Simulation summary

Calculations on largely disordered Ca3Ru on top of amorphous Al2O3 with DFT-r2SCAN (remark: a learned potential made the glass; this method failed its lab check) yield an effective work function (EWF) of 3.143 eV. With DFT-HSE06, we obtain for double perovskite MgLa2GeO6 a computed maximum gap around the Fermi energy of 6.200 eV and a computed energy gap between occupied and unoccupied states of 6.200 eV. With r2SCAN+U, we obtain for Cr3 O8 Sr2 (space group #2) an energy above the ground-state hull of 85 meV per atom and a density of 4.62 g cm⁻³. Calculations on Cs1 F6 H1 Rh1 (space group #2) with DFT-r2SCAN yield a volume magnetization μ0M of 0.082 T. Calculations on Au2 Co1 La6 (space group #14) with DFT-r2SCAN yield a principal component of the electric field gradient at the cobalt site of 4.40 ×10²¹ V/m², a Co quadrupolar asymmetry parameter ηQ of 0.99, a magnitude of the Co quadrupole coupling constant of 44.7 MHz and a Co NQR frequency ν_NQR (highest line) of 8.56 MHz. Calculations on In1 Zr7 (space group #65) (under 3 GPa pressure) with DFT-r2SCAN yield a lattice parameter a of 6.457 Å, a cell parameter along the b axis of 12.93 Å, a lattice constant c of 4.264 Å, a density of 7.029 g cm⁻³, a mean nearest-neighbor separation of 3.103 Å and an average distance from the Zr site to the atoms in its nearest-neighbour shell of 3.301 Å. Calculations on Au3 La2 Rh2 (space group #12) with DFT-r2SCAN yield a mean ε2 over 800–2500 nm (interband only, no Drude term) of 28. Calculations on BiN2F5 (space group Immm) (-1.5% biaxial strain in the (100) plane) with HSE06+D3 yield a computed band gap of 4.46 eV. Calculations on Co1 Y3 Zn1 (space group #2) with DFT-r2SCAN yield an average atomic basin volume of yttrium from Bader analysis of 20.1 Å^3, an average atomic basin volume of cobalt from Bader analysis of 28.2 Å^3 and an average atomic basin volume of zinc from Bader analysis of 32.2 Å^3. With r2SCAN+rVV10, we obtain for Ag1 Ba1 Cl1 Te1 (space group #129) a B/G of 2.78, a compressional wave velocity of 3.12 km s⁻¹, a shear wave velocity of 1.54 km s⁻¹, an average acoustic velocity of 1.73 km s⁻¹, a Debye temperature of 168 K and a minimum lattice thermal conductivity of 0.37 W/m·K. Calculations on a neutral Sb vacancy in Zr4Sb2AsP (space group P-3m1) (32-atom cell, from the pure elements) with OFR2 (remark: doubtful: it includes the strain energy of another functional's geometry) yield a formation enthalpy of 3.59 eV. Calculations on TaMo3 (space group Imma) with DFT-r2SCAN yield a density of states at the Fermi level with spin-orbit coupling of 0.40 per eV per atom. Calculations on Na1 Np1 O8 S1 W1 (space group #5) with DFT-HSE06 yield a computed min. direct gap of 3.12 eV. With DFT-r2SCAN, we obtain for Cr5 Rh1 (space group #123) a plasma energy ħω_p of 3.29 eV, a Fermi-surface rms average of vF of 2.87 ×10⁵ m/s, a ρ0 × λ of 15.3 ×10⁻¹⁶ Ω m², a lowest free-carrier plasma energy of 2.49 eV, a highest plasma frequency ωp in any direction of 3.63 eV and a resistivity × MFP along the best axis of 12.5 ×10⁻¹⁶ Ω m². Calculations on positive charge carriers (holes) in C1 Cl2 N2 Sr2 (space group #12) with r2SCAN + spin-orbit coupling yield a thermoelectric power at 300 K and a carrier density of 1e+18 cm⁻³ of 752 uV/K, a thermoelectric power at 300 K and a carrier density of 1e+19 cm⁻³ of 554 uV/K, a thermoelectric power at 300 K and a carrier density of 1e+20 cm⁻³ of 358 uV/K and a thermoelectric power at 300 K and a carrier density of 1e+21 cm⁻³ of 184 uV/K. Calculations on Bi1 Mg8 Sn4 (space group #221) with DFT-r2SCAN yield a Bader partial charge averaged over Mg sites of 1.47 e, a Bader partial charge averaged over Sn sites of -2.61 e and a Bader partial charge averaged over Bi sites of -1.36 e. Calculations on zircon-type ZrSiO4(100) with a cubic CsBr(110) overlayer with r2SCAN+rVV10 yield a work per unit area to separate the interface into two free surfaces of 0.647 J/m², a shortest interfacial contact distance of 2.73 Å and an interfacial dipole shift of -1.79 eV. With r2SCAN + spin-orbit coupling, we obtain for GeSb2Te4 (GST124) (space group #160) (remark: The undoped crystal's own electrons and holes change the coefficient by 10 μV/K or more up to 10¹⁹ per cm³ at 300 K, up to 10²⁰ at 600 K and up to 10²⁰ at 900 K, and the second set's often at heavier doping and lower temperature too. Those values hang on the overlap, and on giving electrons and holes the same relaxation time. r2SCAN can close a real gap. HSE06 gives these bands no gap) a Seebeck coefficient along a at zero doping and T = 300 K of 3 uV/K, a Seebeck coefficient along a at zero doping and T = 600 K of 13 uV/K, a Seebeck coefficient along a at zero doping and T = 900 K of 10 uV/K, a Seebeck coefficient Sc of the undoped material at 300 K of 54 uV/K, a Seebeck coefficient Sc of the undoped material at 600 K of 88 uV/K and a Seebeck coefficient Sc of the undoped material at 900 K of 84 uV/K. Calculations on holes in BaIn (space group Cmcm) with HSE06 + spin-orbit coupling yield a thermoelectric power at 900 K and a carrier density of 1e+18 cm⁻³ of -10 uV/K, a thermoelectric power at 900 K and a carrier density of 1e+19 cm⁻³ of -9 uV/K, a thermoelectric power at 900 K and a carrier density of 1e+20 cm⁻³ of -8 uV/K and a thermoelectric power at 900 K and a carrier density of 1e+21 cm⁻³ of 1 uV/K. Calculations on Cs2 O12 Ta1 Te3 (space group #166) with DFT-r2SCAN yield a cell volume per atom of 15.5 Å³ per atom. Measurements on RbFeP2O7 (P21/c) find a volume of 13.55 Å³/atom (293 K, diffraction). Calculations on RbFeP2O7 (space group P21/c) with r2SCAN+U yield a cell volume per atom of 13.7 Å³ per atom. Calculations on Gd4 O19 Ru6(110) surface (space group #197) (terminated by O (out of GdO3), with Ru beneath) with DFT-r2SCAN yield a work function φ of 4.91 eV. Calculations on Sc4Ga3Si (space group Pmm2) with DFT-r2SCAN yield a bulk elastic modulus of 89 GPa. Calculations on alpha-nickel pyrophosphate with r2SCAN+U yield a vib. free energy (50 K) of 93 meV per atom, a vib. free energy (100 K) of 92 meV per atom, a vib. free energy (200 K) of 85 meV per atom, a vib. free energy (298 K) of 72 meV per atom, a vib. free energy (600 K) of 1 meV per atom and a vib. free energy (1000 K) of -144 meV per atom. Calculations on Ag1 Al1 Ge1 Se4 (space group #82) with r2SCAN+rVV10 and r2SCAN yield a single-crystal elastic constant C11 of 56.3 GPa, a single-crystal elastic constant C12 of 24.6 GPa, a single-crystal elastic constant C13 of 35.4 GPa, a single-crystal elastic constant C33 of 55.3 GPa, a single-crystal elastic constant C44 of 28.0 GPa and a single-crystal elastic constant C66 of 25.1 GPa. With r2SCAN+rVV10, we obtain for a random alloy of MgSe0.111S0.889 (space group F-43m) a heat of formation of -1.62 eV per atom. With HSE06 + spin-orbit coupling, we obtain for mobile electrons in ZnO2 (zinc peroxide) (space group #205) a thermoelectric power at 300 K and a carrier density of 1e+18 cm⁻³ of -767 uV/K, a thermoelectric power at 300 K and a carrier density of 1e+19 cm⁻³ of -569 uV/K, a thermoelectric power at 300 K and a carrier density of 1e+20 cm⁻³ of -371 uV/K and a thermoelectric power at 300 K and a carrier density of 1e+21 cm⁻³ of -173 uV/K. With DFT (LDA), we obtain for Ag1 C2 Li1(11-20) surface (space group #187) (7.5 Å thick) (remark: doubtful: it includes the strain energy of another functional's geometry) a surface formation energy of 0.32 J/m². Calculations on Fe14 Ge1 Ti1 (space group #65) with DFT-r2SCAN yield a ρλ along the worst axis of 17.4 ×10⁻¹⁶ Ω m² and a transport spin polarisation of 47 %. Calculations on Au on In's site in amorphous InGaZnO4 (mean over sites) with DFT-HSE06 (remark: this method failed its lab check; a learned potential made the glass) yield a (0/+1) charge transition level above the VBM of 0.65 eV, a (0/+1) charge transition level below the CBM of 2.04 eV, a (−1/0) charge transition level above the VBM of 2.44 eV, a (−1/0) charge transition level below the CBM of 0.25 eV, a (−2/−1) charge transition level above the VBM of 2.09 eV and a (−2/−1) charge transition level below the CBM of 0.60 eV. Calculations on As2 Sn2 Te5 (space group #164) (P-3m1 site ordering, fraction of unlike pairs = 14%) with r2SCAN+rVV10 yield a cell volume per atom of 29.9 Å³ per atom. With DFT-r2SCAN, we obtain for ordered Mg0.5Zn0.5S (space group #8) an energy above the ground-state hull of 28 meV per atom, a cohesion energy of 3.57 eV per atom and a density of 3.02 g cm⁻³.